First-principles data

formula  space group  case  expt.  theory  remark  volume per atom [A^3/atom]
GeSeO  P3_1  -  -  DFT (PBEsol)  -  20.7
B2PAs  I-42d  ε_biax = +1.6% in the (100) plane  -  PET-OMAD-S (machine-learned potential)  -  12.8
Ti3HfN2  P-3m1  -  -  r2SCAN meta-GGA  -  13.2
W4CrSc  Cm  at 1.5 GPa  -  PET-OMAD-S (machine-learned potential)  -  15.4
Al5N3PAs  Imm2  -  -  r2SCAN meta-GGA  -  14.0
YMgScSe4  Imma  -  -  r²SCAN+rVV10  -  26.2
CdEuGeSe4  Ama2  -  -  HSEsol  -  26.8
FeMnGe  P6_3/mmc  at 6 GPa  -  r2SCAN meta-GGA  doubtful  12.7
ilmenite-type NiMnO3  -  -  -  CHGNet 0.3.0 (machine-learned potential)  -  10.0
MoCs2SiN4  F-43m  -  -  HSE06 hybrid DFT  -  17.6
Ga3InO6  Cm  -  -  SevenNet-0 (machine-learned potential)  -  11.9
Ni2Sr3H9  P-3m1  -  -  r2SCAN meta-GGA  -  10.8
GaFeCo2  P4/mmm  -  GaFeCo2 (Fm-3m): volume 11.80 Å³/atom (diffraction)  BLYP  -  12.3
W3Cs2O8F4  C2  -  -  r²SCAN+rVV10  -  17.2
C22H36N4O8  P-1  -  -  r²SCAN+rVV10  -  8.2
Ta3NbRu2  Cmmm  -  -  r2SCAN meta-GGA  -  16.3